Simulation summary

Calculations on zinc-blende InP (-1.5% equibiaxial strain in (001)) with GLLB-SC yield a calculated minimum direct band gap of 1.477 eV. Experiment gives unstrained InP (sphalerite, F-43m) a band gap of 1.35 eV (at Γ). Calculations on the (11-20) surface of LiGaSe2 in R3m (8.1 Å film) with optB88-vdW yield a calculated minimum direct band gap of 1.343 eV. In experiments on bulk LiGaSe2 (Pna21), the band gap is 3.34 eV (single crystal, 298 K). Calculations on AlBP2 in P3m1 (+3% uniaxial strain along [1-100]) with DFT-PBEsol yield a calculated minimum direct band gap of 0.899 eV. With DFT-r2SCAN, we obtain for rhombohedral MgGeO3 in R-3c a calculated minimum direct band gap of 3.255 eV. Measurements on MgGeO3 (Pbca) find an optical gap of 5.68 eV (polycrystal, 295 K, diffuse reflectance).